Calculated properties

According to MACE-MPA-0 (machine-learned potential), LiZrBi (P4/nmm) (remark: without LO-TO splitting) has a top optical phonon of 268 cm⁻¹.
According to r2SCAN meta-GGA, MoAlGe (P3212) (remark: without LO-TO splitting) has a top optical phonon of 365 cm⁻¹.
According to SevenNet-l3i5 (machine-learned potential), NaMgTlF₄ (#107) (remark: without LO-TO splitting) has a top optical phonon of 478 cm⁻¹.
According to SevenNet-l3i5+D3(BJ) (machine-learned potential), LiH₂N (#113) (remark: without LO-TO splitting) has a top optical phonon of 3369 cm⁻¹. As measured, LiH2N (tetragonal lithium amide, I-4) has a highest zone-centre phonon of 3324 cm⁻¹ (powder, Raman microscopy).
According to r2SCAN+rVV10, BaSrMgSe₃ (#62) (remark: without LO-TO splitting) has a top optical phonon of 326 cm⁻¹.
According to r2SCAN meta-GGA, Mg₂(BO₃)F (#62) (remark: without LO-TO splitting) has a top optical phonon of 1433 cm⁻¹.
At the r2SCAN meta-GGA level, ZnF₃ (#167) (remark: without LO-TO splitting) shows a top optical phonon of 516 cm⁻¹.
At the PET-MAD-S 1.6 (machine-learned potential) level, AgBiSe (#62) (remark: without LO-TO splitting) shows a top optical phonon of 191 cm⁻¹.
At the r2SCAN meta-GGA level, Ti₆O (#162) (uniaxial strain ε = +3.6% along [0001]) (remark: without LO-TO splitting) shows a top optical phonon of 483 cm⁻¹.
At the DFT (PBEsol) level, CGeSi₄ (#156) (remark: without LO-TO splitting) shows a top optical phonon of 730 cm⁻¹.
According to DFT (PBEsol), Ge₂N₂O (#139) (remark: without LO-TO splitting) has a top optical phonon of 929 cm⁻¹.
According to PET-OMat-S (machine-learned potential), CuSbSe (#31) (remark: without LO-TO splitting) has a top optical phonon of 188 cm⁻¹.
According to r2SCAN+rVV10, CH₅FO₄PSc (#19) (remark: without LO-TO splitting) has a top optical phonon of 3653 cm⁻¹.
According to r2SCAN+rVV10, Cs₂PdSb₂ (#63) (remark: without LO-TO splitting) has a top optical phonon of 226 cm⁻¹.
At the PET-MAD-S 1.6 (machine-learned potential) level, Au3CuAg2 (C2/m) (remark: without LO-TO splitting) shows a top optical phonon of 174 cm⁻¹.
At the DFT (PBEsol) level, Y₅ScPt₃Pd₃ (#44) (remark: without LO-TO splitting) shows a top optical phonon of 215 cm⁻¹.
According to r2SCAN meta-GGA, LaInTeO6 (P312) (remark: without LO-TO splitting) has a top optical phonon of 699 cm⁻¹.
At the PET-OMat-S (machine-learned potential) level, Co₃Ni₃Pd₂ (#47) (remark: without LO-TO splitting) shows a top optical phonon of 249 cm⁻¹.
According to rVV10, C₆F₈O₄ (#2) (remark: without LO-TO splitting) has a top optical phonon of 1734 cm⁻¹.
According to r2SCAN+rVV10, C₄H₈CuF₂N₂O₂ (#14) (remark: without LO-TO splitting) has a top optical phonon of 3320 cm⁻¹.
At the r2SCAN+rVV10 level, CsAgNpS3 (Cmcm) (remark: without LO-TO splitting) shows a top optical phonon of 299 cm⁻¹.
At the DFT-LDA level, HfZrGe2 (P4/mmm) (remark: without LO-TO splitting) shows a top optical phonon of 259 cm⁻¹.
At the DFT (PBEsol) level, HP3-silicon disulfide (remark: without LO-TO splitting) shows a top optical phonon of 541 cm⁻¹. Experimentally, SiS2 (bulk chain structure of edge-sharing tetrahedra, Ibam) has a highest zone-centre phonon of 630 cm⁻¹ (Raman).
According to HSEsol, SrPdF₆ (#225) (biaxially strained by +2% in the (001) plane) (remark: without LO-TO splitting) has a top optical phonon of 639 cm⁻¹.
According to DFT (PBEsol), LuInOS (#67) (remark: without LO-TO splitting) has a top optical phonon of 523 cm⁻¹.
According to DFT (PBEsol), NiCuSb₂ (#164) (remark: without LO-TO splitting) has a top optical phonon of 240 cm⁻¹.
At the HSE06 hybrid DFT level, BaAu₂Ga₂ (#139) (+2.25% [001] uniaxial strain, lateral dimensions fixed) (remark: without LO-TO splitting) shows a top optical phonon of 156 cm⁻¹.
At the DFT (PBEsol) level, CdSnAs2 (P-4m2) (+2.4% biaxial strain in the (001) plane) (remark: without LO-TO splitting) shows a top optical phonon of 208 cm⁻¹.
According to DFT (PBEsol), Ge3C (Imm2) (remark: without LO-TO splitting) has a top optical phonon of 728 cm⁻¹.
According to MACE-MPA-0 (machine-learned potential), La₂Rh₄PtBi₃ (#115) (remark: without LO-TO splitting) has a top optical phonon of 182 cm⁻¹.
At the r2SCAN meta-GGA level, Ti4Pt4Sn3Si (Amm2) (remark: without LO-TO splitting) shows a top optical phonon of 316 cm⁻¹.
At the MACE-MPA-0 (machine-learned potential) level, CoAg3Sn4 (P-3m1) (remark: without LO-TO splitting) shows a top optical phonon of 177 cm⁻¹.